Simulation summary

rhombohedral Al₄C₃, holes by r2SCAN+SOC -> Seebeck coefficient at 300 K (doping 1e+18 per cm³) 670 μV/K, Seebeck coefficient at 300 K (doping 1e+19 per cm³) 472 μV/K, Seebeck coefficient at 300 K (doping 1e+20 per cm³) 275 μV/K, Seebeck coefficient at 300 K (doping 1e+21 per cm³) 93 μV/K
MgCd₄HgTe₆ (space group Cm, monoclinic), Cl at the Te position (site 1 of 6), 1 in 18 by r2SCAN meta-GGA -> calculated widest gap near the Fermi level 0.950 eV, calculated gap between filled and empty levels 0.000 eV
NaNdGa₄Se₈ (space group Fddd, orthorhombic) by r2SCAN+rVV10 -> volume 25.1 Å³ per atom [measured: volume = 25.09 Å³/atom (293 K, diffraction)]
TaV2C2 (space group R-3m) by r2SCAN meta-GGA -> volume 11.0 Å³ per atom
delafossite CuInO₂, Te at the In position, 1 in 7 by r2SCAN meta-GGA -> lattice constant a 3.355 Å, lattice constant c 17.45 Å, mean distance from the doped site to its 6 nearest neighbours 2.211 Å, change in volume per atom 3.030 %
CdGa4As4S (space group R3m), F on S's site by r2SCAN with HSE06 band edges -> transition level above valence band (+1/-1) 0.92 eV, transition level below conduction band (+1/-1) 0.32 eV
SrCo₃O₆ (space group C2/m, monoclinic) by r2SCAN+U -> elastic constant (C11) 301 GPa, elastic constant (C12) 86.8 GPa, elastic constant (C13) 48.5 GPa, elastic constant (C22) 297 GPa, elastic constant (C23) 51.8 GPa, elastic constant (C33) 182 GPa
K2AsBr5 (space group I4mm) by r2SCAN+rVV10 -> mean electron mass 0.59 electron masses
NbV₄Cr₅ (space group P4/mmm, tetragonal) by r2SCAN meta-GGA -> resistivity times mean free path along worst axis 28.2 ×10⁻¹⁶ Ω m²
LiAlTiO₄ (space group Imma, orthorhombic) by r2SCANh -> net moment 0.00 μB per atom
LaZn4Ga2 (space group Cmmm) by r2SCAN meta-GGA -> states at the Fermi level 0.30 per eV per atom
MgTe (space group P4₂/mnm, tetragonal) by r2SCAN and r2SCAN+rVV10 -> static permittivity 7.0 [measured: MgTe (β, wurtzite, P63mc): static permittivity = 6.1]
Mg₂ZnGa₅ (space group Pbam, orthorhombic) by r2SCAN meta-GGA -> elastic constant (C11) 83.6 GPa, elastic constant (C12) 56.0 GPa, elastic constant (C13) 41.8 GPa, elastic constant (C22) 84.8 GPa, elastic constant (C23) 43.1 GPa, elastic constant (C33) 95.2 GPa
NbV₂Ga₂ (space group P4/mbm, tetragonal) by r2SCAN meta-GGA -> field gradient Vzz (Nb) 1.69 ×10²¹ V/m², field gradient's asymmetry (Nb) 0.52, quadrupole coupling size (Nb) 13.0 MHz, highest NQR line (Nb) 2.13 MHz, field gradient Vzz (V) -2.15 ×10²¹ V/m², field gradient's asymmetry (V) 0.91
ScW2C3 (space group P63/mmc) by DFT (PBEsol) -> volume 10.6 Å³ per atom
TiOF₂ (space group C2/c, monoclinic) by HSE06 hybrid DFT -> calculated band gap 3.80 eV [measured: TiOF2 (cubic, Pm-3m): band gap = 2.97 eV (powder, UV-Vis diffuse reflectance)]
TlAgUS₃ (space group Cmcm, orthorhombic) by r2SCAN+rVV10 -> net moment 0.33 μB per atom
Ba₃InSe₄Br (space group I4/mcm, tetragonal), N at the Se position by r2SCAN+rVV10 with HSE06 band edges -> emission width at 300 K (electron capture at charge 0) 0.46 eV
InVO2 (space group R-3m) by r2SCAN meta-GGA -> energy of formation -1.99 eV per atom
double perovskite Ba₂YSbO₆, conduction electrons by r2SCAN+SOC -> highest power factor over relaxation time (300 K) 8.8 ×10¹⁰ W/(m K² s), highest power factor over relaxation time (600 K) 28 ×10¹⁰ W/(m K² s), highest power factor over relaxation time (900 K) 50 ×10¹⁰ W/(m K² s)
Hf₃Rh₂Zn₃ (space group P6̄2m, hexagonal) by r2SCAN meta-GGA -> absorption of a small sphere in water (400 to 700 nm) 16 μm²/μm³, absorption of a small sphere in water (700 to 1350 nm) 4.0 μm²/μm³
Al₀.₀₆₂₅Ga₀.₉₃₇₅Sb/Al₀.₆₈₇₅Ga₀.₃₁₂₅As₀.₁₈₇₅Sb₀.₈₁₂₅ heterostructure, pseudomorphic on GaSb(001) by HSE06+SOC -> electron barrier from the first layer into the second 0.343 eV, hole barrier from the first layer into the second 0.354 eV, calculated first layer's gap 0.640 eV, calculated second layer's gap 1.337 eV
CsFe₂S₃ (space group Cmcm, orthorhombic), Fe 2p3/2 level by HSE06 hybrid DFT -> binding energy from the valence band top 705.96 eV
NiRhAs₆ (space group C2/m, monoclinic) by r2SCAN meta-GGA -> states at the Fermi level 0.39 per eV per atom
CsLiF₂ (space group C2/c, monoclinic), conduction electrons by r2SCAN+SOC -> Seebeck coefficient at 900 K (doping 1e+18 per cm³) -550 μV/K, Seebeck coefficient at 900 K (doping 1e+19 per cm³) -354 μV/K, Seebeck coefficient at 900 K (doping 1e+20 per cm³) -170 μV/K
Ge7C (space group Amm2), +0.8% biaxial strain in the (001) plane by PET-MAD-S 1.6 (machine-learned potential) -> volume 20.0 Å³ per atom
Ba₂FeNbO₆ (space group P6₃/mmc, hexagonal) by r2SCAN+U -> energy above hull 26 meV/atom, density 6.27 g/cm³
Sc₄Ir₃Ga (space group P4/mmm, tetragonal), Mössbauer hyperfine parameters of 193Ir by r2SCAN meta-GGA -> mean isomer shift against Ir metal 1.31 mm/s
LiCaBiF6 (space group P-31c) by r2SCAN meta-GGA -> volume 14.3 Å³ per atom
Nb₂Se₃S (space group P6̄m2, hexagonal) by r2SCAN+rVV10 -> nearest neighbours (Nb–S) 2.51 Å, nearest neighbours (Nb–Se) 2.60 Å
BaCdAsF (space group P4/nmm, tetragonal) by r2SCAN+SOC -> undoped conductivity over relaxation time (600 K) 3.9e-05 ×10¹⁸ per Ω m s, undoped conductivity over relaxation time (900 K) 0.0037 ×10¹⁸ per Ω m s
Zn₃Al₂Se₆ (space group R3, rhombohedral), holes by HSE06+SOC -> Seebeck coefficient at 300 K (doping 1e+18 per cm³) 544 μV/K, Seebeck coefficient at 300 K (doping 1e+19 per cm³) 348 μV/K, Seebeck coefficient at 300 K (doping 1e+20 per cm³) 166 μV/K, Seebeck coefficient at 300 K (doping 1e+21 per cm³) 52 μV/K